First-principles data

| Compound | Space group | System | Theory | Result | observed |
|---|---|---|---|---|---|
| ordered CdTe0.75S0.25 | #215 | - | PET-OMAD-S (machine-learned potential) | average linear CTE at 300 K 5.376 ppm/K; thermodynamic Grüneisen parameter γ_th at 300 K 0.556; isobaric heat capacity at 300 K 48.36 J/(mol K); entropy S at T = 298.15 K 90.88 J/(mol K) | - |
| omega-phase titanium (Ti) | - | 6 GPa | PET-OMAD-S (machine-learned potential) | entropy S at T = 298.15 K 28.48 J/(mol K) | Ti (P63/mmc) at ambient pressure: standard entropy 30.7 J/(mol K) (298.15 K, evaluated compilation) |
| Tl2AgCuS2 | Pccm | element: Cu | PBEsol, harmonic | top-to-bottom frequency ratio of the lowest-lying gap in the PBEsol phonon spectrum (1 when there is no gap) 1; ZPE (PBEsol) 19.0 meV atom⁻¹; vibrational entropy at 298 K (PBEsol) 300.0 J/(mol K); average Cu vibrational frequency (PBEsol) 80 cm⁻¹; mean force constant of Cu (PBEsol) 32 N/m | - |
| ThSb | Fm-3m | - | PBEsol, harmonic | vibrational entropy at 298 K (PBEsol) 89.8 J/(mol K); lowest cell-doubling zone-boundary phonon frequency from PBEsol (imaginary frequencies given as negative) 41 cm⁻¹; PBEsol maximum zone-center phonon frequency without the nonanalytic term 162 cm⁻¹; mean vibrational frequency calculated with the PBEsol functional 105 cm⁻¹; ZPE (PBEsol) 19.6 meV atom⁻¹; top-to-bottom frequency ratio of the lowest-lying gap in the PBEsol phonon spectrum (1 when there is no gap) 1.48 | - |